- caesium thiocyanate in Pnma: optB86b-vdW computed band gap 4.24 eV
- Ga3MgBa in I-4m2: HISS computed band gap 0.00 eV
- V2CuGa in P21/m, (001) surface, 8.3 Å film: r2SCAN computed band gap 0.00 eV
- Cd4BeS5 in I-4, external pressure of 0.5 GPa: PBEsol computed band gap 1.54 eV
- AlGa2N3 in Cm, ordered Cm structure with 39% unlike-atom pairs: HSE06@PBE computed band gap 3.86 eV; vs experiment: AlGa2N3 (alloy, P63mc): band gap 4.09 eV (film, photoluminescence peak)
- Pt3ZrLa2Ge4 in P-4m2: HSE06 computed band gap 0.00 eV
- IrLa2Ca in R-3m: r2SCAN computed band gap 0.00 eV
- Ge2SnSSe2 in Imm2: PBE0 computed band gap 0.62 eV
- Y5HfZn6 in Immm: EV93 computed band gap 0.00 eV
- Al3InO4 in Amm2: evGW0@r²SCAN computed band gap 3.82 eV
- CuCdPt2 in P4mm, lattice fixed to that of Pt2AuCu: HSE06 computed band gap 0.00 eV
- Cs3SCl in Pnma: r2SCAN computed band gap 2.48 eV